{"formula": "TiCoTe", "sg": "F-43m, No. 216", "xc": "r2SCAN", "remark": "the magnetic order is undecided", "magnetic moment [μ_B/atom]": 0.20}
{"formula": "AlB", "sg": "C2, No. 5", "xc": "r2SCAN", "magnetic moment [μ_B/atom]": 0.00}
{"formula": "RuCoPbO6", "sg": "P312", "case": "(11-20) surface, 5.0 Å film", "xc": "HSEsol", "magnetic moment [μ_B/atom]": 0.33}
{"formula": "MnLa6Ge2S14", "sg": "P3, No. 143", "xc": "r2SCAN", "magnetic moment [μ_B/atom]": 0.00}
{"formula": "YbNp(PO4)2", "sg": "C2", "xc": "r2SCAN", "magnetic moment [μ_B/atom]": 0.25}
{"formula": "CrNiTe2", "sg": "P21/c, No. 14", "xc": "r²SCAN+rVV10", "magnetic moment [μ_B/atom]": 0.00}
{"formula": "Tl2GeS3", "sg": "P-1, No. 2", "xc": "r²SCAN+rVV10", "magnetic moment [μ_B/atom]": 0.00}
{"formula": "V4Ti2O9", "sg": "P-3c1, No. 165", "xc": "r²SCAN+U", "magnetic moment [μ_B/atom]": 0.00}
{"formula": "Pt2RhNi", "sg": "Cmmm, No. 65", "xc": "r2SCAN", "magnetic moment [μ_B/atom]": 0.43}
{"formula": "UAsS", "sg": "P4/nmm, No. 129", "experiment": "saturation moment per atom = 0.39 μB (4.2 K, spontaneous moment from easy-axis magnetisation)", "xc": "PBEsol+SOC", "remark": "doubtful", "magnetic moment [μ_B/atom]": 0.51}
{"formula": "Ni2BiNa2O6", "sg": "C2/m, No. 12", "xc": "r²SCAN+U", "magnetic moment [μ_B/atom]": 0.00}
{"formula": "GeW2O6", "sg": "C2/c, No. 15", "xc": "r²SCAN+U", "magnetic moment [μ_B/atom]": 0.00}
{"formula": "MoErO4", "sg": "I41/amd, No. 141", "xc": "r2SCAN", "remark": "doubtful", "magnetic moment [μ_B/atom]": 0.33}
{"formula": "Au2V", "sg": "Cmcm, No. 63", "case": "+3.6% biaxial strain in the (010) plane", "xc": "HLE17", "magnetic moment [μ_B/atom]": 0.00}
{"formula": "BeZnS2", "sg": "Pca21, No. 29", "xc": "HSE06", "magnetic moment [μ_B/atom]": 0.00}
{"formula": "TiAgLa2O6", "sg": "P21/c, No. 14", "xc": "HSE06", "magnetic moment [μ_B/atom]": 0.00}
{"formula": "GeAs", "sg": "R3m, No. 160", "xc": "r2SCAN", "magnetic moment [μ_B/atom]": 0.00}
{"formula": "Sr3BaN2Br2", "sg": "R-3m, No. 166", "xc": "r2SCAN", "magnetic moment [μ_B/atom]": 0.00}
{"formula": "VMn2NiP2", "sg": "Pmc21", "xc": "r2SCAN", "magnetic moment [μ_B/atom]": 0.00}
{"formula": "InScLa", "sg": "P4/nmm, No. 129", "xc": "r2SCAN", "magnetic moment [μ_B/atom]": 0.35}
{"formula": "Mn2LiCs3Br9", "sg": "P-3m1, No. 164", "xc": "r²SCAN+U+rVV10", "magnetic moment [μ_B/atom]": 0.60}
{"formula": "AlV2O4", "sg": "I41/amd", "xc": "r²SCAN+U", "magnetic moment [μ_B/atom]": 0.00}
{"formula": "FeRu2Nb(110) surface", "sg": "P4/mmm, No. 123", "case": "6.6 Å film", "xc": "optB86b-vdW+SOC", "magnetic moment [μ_B/atom]": 0.81}
{"formula": "ZnCdMgO3", "sg": "Cm, No. 8", "xc": "r2SCAN", "magnetic moment [μ_B/atom]": 0.00}